Calculated properties

Formula & Symmetry & Method & Result & lab value \\
\hline
hexagonal Ca2 Ni12 P7 & P$\bar{6}$ & r2SCAN & λ$_{ep}$ 0.51; Σλ_ν/λ for the three lowest phonon branches (ν = 1–3) 17 %; superconducting T$_{c}$ 1.4 K; anisotropic superconducting transition temperature 1.5 K; T$_{c}$^McMillan 1.7 K; Allen–Dynes T$_{c}$ 1.7 K & - \\
tetragonal In8 La2 Rh1 & P4/mmm & r2SCAN & λ$_{ep}$ 0.36; Σλ_ν/λ for the three lowest phonon branches (ν = 1–3) 16 %; superconducting T$_{c}$ 0.00 K; anisotropic superconducting transition temperature 0.00 K; renormalized Sommerfeld coefficient γ$_{0}$(1 + λ$_{ep}$) 13 mJ/(K² mol of formula units); density of states at the Fermi level for both spins 0.37 per eV per atom & - \\
monoclinic Sc3 Se4 & C2/m & r2SCAN & λ$_{ep}$ 0.27; Σλ_ν/λ for the three lowest phonon branches (ν = 1–3) 12 %; superconducting T$_{c}$ 0.00 K; anisotropic superconducting transition temperature 0.10 K; renormalized Sommerfeld coefficient γ$_{0}$(1 + λ$_{ep}$) 7.2 mJ/(K² mol of formula units); density of states at the Fermi level for both spins 0.35 per eV per atom & - \\
RhGe4 & P3121 & r2SCAN & λ$_{ep}$ 0.59; Σλ_ν/λ for the three lowest phonon branches (ν = 1–3) 18 %; superconducting T$_{c}$ 2.2 K; anisotropic superconducting transition temperature 2.3 K; T$_{c}$^McMillan 2.5 K; Allen–Dynes T$_{c}$ 2.5 K & superconducting temperature 2.5 K (hexagonal) \\
trigonal In3 Ni2 & P$\bar{3}$m1 & r2SCAN & λ$_{ep}$ 0.16; Σλ_ν/λ for the three lowest phonon branches (ν = 1–3) 24 %; superconducting T$_{c}$ 0.00 K; anisotropic superconducting transition temperature 0.00 K; renormalized Sommerfeld coefficient γ$_{0}$(1 + λ$_{ep}$) 4.3 mJ/(K² mol of formula units); density of states at the Fermi level for both spins 0.31 per eV per atom & - \\
tetragonal Al3 Au4 & I4/mmm & r2SCAN & λ$_{ep}$ 0.32; Σλ_ν/λ for the three lowest phonon branches (ν = 1–3) 56 %; superconducting T$_{c}$ 0.00 K; anisotropic superconducting transition temperature 0.00 K; renormalized Sommerfeld coefficient γ$_{0}$(1 + λ$_{ep}$) 2.9 mJ/(K² mol of formula units); density of states at the Fermi level for both spins 0.13 per eV per atom & - \\
tetragonal Al2 Pr1 Zn2 & I4/mmm & r2SCAN & λ$_{ep}$ 0.27; Σλ_ν/λ for the three lowest phonon branches (ν = 1–3) 31 %; superconducting transition temperature neglecting 4f magnetic moments 0.00 K; anisotropic superconducting T$_{c}$ neglecting 4f magnetic moments 0.00 K; renormalized Sommerfeld coefficient γ$_{0}$(1 + λ$_{ep}$) 4.3 mJ/(K² mol of formula units); density of states at the Fermi level for both spins 0.28 per eV per atom & - \\
ZrTa3C4 & Pm-3m & r2SCAN & λ$_{ep}$ 0.84; Σλ_ν/λ for the three lowest phonon branches (ν = 1–3) 40 %; superconducting T$_{c}$ 8.7 K; anisotropic superconducting transition temperature 9.2 K; T$_{c}$^McMillan 10 K; Allen–Dynes T$_{c}$ 11 K & - \\
B2 YCu & - & r2SCAN & λ$_{ep}$ 0.42; Σλ_ν/λ for the three lowest phonon branches (ν = 1–3) 67 %; superconducting T$_{c}$ 0.29 K; anisotropic superconducting transition temperature 0.33 K; T$_{c}$^McMillan 0.34 K; Allen–Dynes T$_{c}$ 0.34 K & superconducting temperature 0.33 K (B2 (CsCl type)) \\
tetragonal La1 Ni1 Si1 & I4$_{1}$md & r2SCAN & λ$_{ep}$ 0.77; Σλ_ν/λ for the three lowest phonon branches (ν = 1–3) 29 %; superconducting T$_{c}$ 5.3 K; anisotropic superconducting transition temperature 6.3 K; T$_{c}$^McMillan 5.9 K; Allen–Dynes T$_{c}$ 6.1 K & electron–phonon coupling constant 0.48 (polycrystal, by McMillan's formula, from Tc and the calorimetric Debye temperature), superconducting temperature 1.25 K (by magnetic susceptibility, on a polycrystal) \\
rhombohedral Ca2 Pt3 Si1 & R$\bar{3}$m & PBEsol + spin-orbit coupling & λ$_{ep}$ 0.42; Σλ_ν/λ for the three lowest phonon branches (ν = 1–3) 26 %; superconducting T$_{c}$ 0.40 K; anisotropic superconducting transition temperature 0.54 K; T$_{c}$^McMillan 0.47 K; Allen–Dynes T$_{c}$ 0.48 K & - \\
rhombohedral ordered Hf$_{0.5}$Ti$_{0.5}$N & R$\bar{3}$m & PBEsol + spin-orbit coupling & λ$_{ep}$ 0.69; Σλ_ν/λ for the three lowest phonon branches (ν = 1–3) 29 %; superconducting T$_{c}$ 7.8 K; anisotropic superconducting transition temperature 8.5 K; T$_{c}$^McMillan 8.8 K; Allen–Dynes T$_{c}$ 9.1 K & - \\
LaRh3B2 & P6/mmm & r2SCAN & λ$_{ep}$ 0.83; Σλ_ν/λ for the three lowest phonon branches (ν = 1–3) 47 %; superconducting T$_{c}$ 6.1 K; anisotropic superconducting transition temperature 7.4 K; T$_{c}$^McMillan 6.9 K; Allen–Dynes T$_{c}$ 7.3 K & electron–phonon coupling constant 0.43 (hexagonal kagome-layered structure, by McMillan's formula, heat capacity with McMillan formula), superconducting temperature 2.7 K (CeCo3B2 type) \\
cubic Ca1 Mn3 O12 V4 & Im$\bar{3}$ & PBEsol & λ$_{ep}$ (minority spin) 0.13; minority-spin transport electron-phonon coupling constant 0.14 & - \\
tetragonal As4 Ba1 Cu8 & I4/m & PBEsol & λ$_{ep}$ 0.33; Σλ_ν/λ for the three lowest phonon branches (ν = 1–3) 16 %; superconducting T$_{c}$ 0.00 K; anisotropic superconducting transition temperature 0.00 K; renormalized Sommerfeld coefficient γ$_{0}$(1 + λ$_{ep}$) 13 mJ/(K² mol of formula units); density of states at the Fermi level for both spins 0.33 per eV per atom & - \\
L12 PtCu$_{3}$ & - & PBEsol + spin-orbit coupling & λ$_{ep}$ 0.17; Σλ_ν/λ for the three lowest phonon branches (ν = 1–3) 49 %; superconducting T$_{c}$ 0.00 K; anisotropic superconducting transition temperature 0.00 K; renormalized Sommerfeld coefficient γ$_{0}$(1 + λ$_{ep}$) 6.1 mJ/(K² mol of formula units); density of states at the Fermi level for both spins 0.55 per eV per atom & - \\